Benchmark for Sr3Ir2O7 (I4/mmm)

Lattice constant a: calculated: PBEsol 3.922 Å | measured: 3.896 Å (tetragonal, Ruddlesden-Popper n = 2); 3.897 Å (tetragonal Ruddlesden-Popper n=2, single crystal, 300 K, single-crystal x-ray diffraction)
Band gap: calculated: r2SCAN 0.00 eV; SCAN 0.00 eV; PBEsol 0.00 eV; PBE 0.00 eV; AM05 0.00 eV; HSE06 0.00 eV | measured: 0.13 eV (single crystal, scanning tunnelling spectroscopy); 0.1 eV (single crystal, 10 K, rough extrapolation of the optical conductivity onset)
Lattice constant c: calculated: PBEsol 20.48 Å | measured: 20.892 Å (tetragonal Ruddlesden-Popper n=2, single crystal, 300 K, single-crystal x-ray diffraction); 20.879 Å (tetragonal, earlier tetragonal refinement)